Computed values

Formula, Space group, System, Theory, Remark, Result, experiment
BaSrLaNbO6, #16, -, DFT (r2SCAN), -, niobium 4d occupation number per atom 2.5; mean energy of the filled niobium 4d states measured from the valence band edge -3.05 eV; oxygen 2p occupation number per atom 5.0; mean energy of the filled oxygen 2p states measured from the valence band edge -1.48 eV, -
KAg2, P63/mmc, -, DFT (r2SCAN), -, unscreened plasma frequency 4.65 eV; Fermi velocity vF (rms) 8.86 ×10⁵ m/s; resistivity–mean free path product (ρλ) 20.4 ×10⁻¹⁶ Ω m²; lowest plasma frequency ωp 4.53 eV; largest intraband plasma frequency 4.70 eV; ρλ along the most favorable axis 19.5 ×10⁻¹⁶ Ω m², -
Ca2IrZn3Ge4, #115, -, DFT (r2SCAN), -, reflectivity (450 nm) 53 %; reflectivity (550 nm) 49 %; reflectivity (633 nm) 58 %; reflectivity (650 nm) 60 %, -
amorphous Se0.62Te0.22Ge0.16, -, -, r²SCAN+rVV10, a learned potential made the glass, mass density 4.616 g cm⁻³; E-modulus 15.4 GPa; average atomic coordination 2.37; average distance between bonded atoms 2.462 Å; E_form -0.0571 eV per atom, -
amorphous In0.82Si0.18Ox, -, -, r²SCAN+rVV10, a learned potential made the glass, average BEC of In 3.24 e; average BEC of O -2.04 e; average BEC of Si 3.27 e, -
HgGeTe, #156, -, r²SCAN+rVV10, without LO-TO splitting, top zone-centre optical mode 165 1/cm, -
Ga4As3P, P-43m, -, DFT (r2SCAN), -, square root of the per-axis mean-square displacement (MSD) of Ga at 0 K 0.042 Å; square root of the per-axis mean-square displacement (MSD) of As at 0 K 0.039 Å; square root of the per-axis mean-square displacement (MSD) of P at 0 K 0.047 Å, -
Fr2LiMnO4, #36, -, r²SCAN+U, -, mean-field critical temperature 1.4 K; Curie–Weiss temperature -0.50 K; spin-wave bandwidth 0.60 meV; maximum magnon velocity v_max 0.30 km/s; slowest magnon speed 0.02 km/s, -
La3SnO6, R-3, interstitial Co, "r²SCAN, against HSE06's band edges", -, position of the defect's donor level below E_CBM 1.55 eV; acceptor ionisation energy (EA − EV) 2.12 eV; deepest defect level measured from the nearest band edge 1.55 eV, -
Zr2Ni2AlSb, #122, -, DFT (r2SCAN), -, r2SCAN gap without SOC 0.68 eV, -
Sc6As3Se2S, #12, -, DFT (r2SCAN), "metallic, and in good metals electrons carry most of the heat", bulk/shear modulus ratio 1.49; longitudinal wave speed cL 6.02 km/s; shear wave velocity 3.58 km/s; average sound velocity 3.97 km/s; θD 435 K; minimum lattice thermal conductivity 0.99 W/m·K, -
Ba3SrSn2Te6, #8, -, DFT (PBEsol), -, mean Ba–neighbor distance (6 nearest neighbors) 3.430 Å; mean Sr–neighbor distance (6 nearest neighbors) 3.325 Å, -
BaNiO2, #63, holes, r²SCAN+U + SOC, -, maximum PF/τ at 300 K 16 ×10¹⁰ W/(m K² s); maximum PF/τ at 600 K 32 ×10¹⁰ W/(m K² s); maximum PF/τ at 900 K 41 ×10¹⁰ W/(m K² s), -
Zr3N, #67, -, DFT (r2SCAN), -, "width of the hyperbolic region 0.00 eV; mean ε2 over 800–2500 nm (interband only, no Drude term) 42", -
InVSbF6, P3, -, r²SCAN+U+rVV10, -, ferroelectric switching barrier (upper bound) 78.7 meV per atom; upper bound to the double-well depth of the polar distortion 78.7 meV per atom; upper limit of the intrinsic coercive field 144 MV/cm; total-energy difference E(nonpolar reference) − E(polar) 78.7 meV per atom, -
W10GeSi5, #5, "Ga-for-Si substitution (next to 2 Ge and 8 W), sublattice concentration 1/10", hybrid DFT (HSE06), -, ΔE_sub 0.41 eV, -
KScO2, #166, "C-for-O substitution, in the growth regime where the defect forms most readily", r²SCAN with HSE06 band edges, further charges may be stable, formation energy with the Fermi level at midgap 4.50 eV, -
TaTiGeSi3, #5, -, HISS, -, density of states within about 0.2 eV of the Fermi energy 0.181 states/eV per atom, -
Ta3Sb, #223, electrons, r²SCAN + SOC, "The undoped crystal's own electrons and holes change the coefficient by 10 μV/K or more up to 10²¹ per cm³ at 300 K, up to 10²¹ at 600 K and up to 10²¹ at 900 K, and the second set's often at heavier doping and lower temperature too. Those values, of which some even have their sign reversed, hang on the overlap, and on giving electrons and holes the same relaxation time. HSE06 gives these bands no gap", maximum PF/τ at 300 K 0.99 ×10¹⁰ W/(m K² s); maximum PF/τ at 600 K 2.9 ×10¹⁰ W/(m K² s); maximum PF/τ at 900 K 3.9 ×10¹⁰ W/(m K² s), -
BaY2CuO5(001) surface, #62, "outermost layer Cu, subsurface 2 O", DFT (r2SCAN), -, E_CBM − ESS (lowest unoccupied surface state) 1.14 eV; mean in-plane tensile surface stress 0.2 N/m, -
CdAl2SiO6, #146, -, DFT (PBEsol), doubtful, directionally averaged hole effective mass (harmonic mean) 1.817 m₀, -
BaSn(PO4)2, #147, -, DFT (r2SCAN), -, heat capacity per unit mass at constant volume and 298 K 0.448 kJ/(kg K), -
Li2Mg2TlGaO6, C2, -, DFT (PBEsol), -, static εr 20.9, -
MgAg2Al, P4/mmm, -, DFT (r2SCAN), -, unscreened plasma frequency 7.25 eV; Fermi velocity vF (rms) 13.0 ×10⁵ m/s; resistivity–mean free path product (ρλ) 12.6 ×10⁻¹⁶ Ω m²; lowest plasma frequency ωp 6.57 eV; largest intraband plasma frequency 7.57 eV; ρλ along the most favorable axis 11.7 ×10⁻¹⁶ Ω m², -
Ba8AgAs5, #82, "neutral Ba monovacancy (site 2 of 2), 28 atoms per supercell", DFT (r2SCAN), -, theoretical maximum bandgap in the neighbourhood of the Fermi energy 0.737 eV; theoretical energy gap between occupied and unoccupied states 0.737 eV, -
N2O4, #2, electrons, HSE06 + SOC, -, maximum PF/τ at 300 K 12 ×10¹⁰ W/(m K² s); maximum PF/τ at 600 K 24 ×10¹⁰ W/(m K² s); maximum PF/τ at 900 K 30 ×10¹⁰ W/(m K² s), -
Mg2Zn3CdS2Se4, #1, "biaxially strained by -4.5% in the (100) plane, cell otherwise fixed", PET-OMat-S (machine-learned potential), -, strain energy 42.12 meV per atom; average in-plane stress (σxx + σyy)/2 (tensile > 0) -6.702 GPa, -
MgPd14As, #38, -, DFT (r2SCAN), -, NN Pd–As separation 2.56 Å; NN Mg–Pd separation 2.64 Å; nearest-neighbour Pd–Pd distance 2.70 Å, -
BaMn2Sb2, #139, T = 300 K, r²SCAN+rVV10, -, "phonon thermal conductivity in the a direction inside one 100 nm grain 2.3 W/m·K; single-grain lattice thermal conductivity κl (b axis, 100 nm grain) 2.3 W/m·K; lattice thermal conductivity along the c axis within a single 100 nm grain 1.2 W/m·K", -
BaPd3Sb, #74, -, DFT (r2SCAN), -, density of states at the Fermi energy including spin-orbit interaction 0.34 per eV per atom, -
1T-TaS2, -, under uniaxial strain of +1.2% in the [11-20] direction, HSE06+D3(BJ), -, cell volume per atom 18.2 Å³/atom, unstrained TaS2 (Fmm2): volume = 35.06 Å³/atom (diffraction)
PtMoO5(10-2) surface, #14, -, DFT (r2SCAN), -, surface formation energy 0.84 J/m², -